First-principles data

* MoC [Cmcm], at 12 GPa: DFT (PBEsol) atomic volume 10.2 Å³ per atom
* Cs3AuIBr [Imm2]: DFT (PBEsol) atomic volume 49.3 Å³ per atom
* hexagonal LaAgCuIn3 [P-6m2, hexagonal]: r2SCAN meta-GGA atomic volume 22.6 Å³ per atom
* trigonal Ba2LaS3 [P-3m1, trigonal]: r2SCAN+rVV10 atomic volume 29.6 Å³ per atom
* monoclinic ZrNbMo2SiGe [Pm, monoclinic], superlattice with a 1 + 1 repeat: PET-MAD-S 1.6 (machine-learned potential) atomic volume 16.5 Å³ per atom
* Ta7VC4 [Pm]: PET-MAD-S 1.6 (machine-learned potential) atomic volume 13.4 Å³ per atom
* WP2 [I4/mcm]: SevenNet-l3i5 (machine-learned potential) atomic volume 14.6 Å³ per atom [experiment: WP2 (Cmc21): volume = 14.64 Å³/atom (diffraction)]
* orthorhombic CsYbAlSe3 [Cmcm, orthorhombic]: r2SCAN+rVV10 atomic volume 30.3 Å³ per atom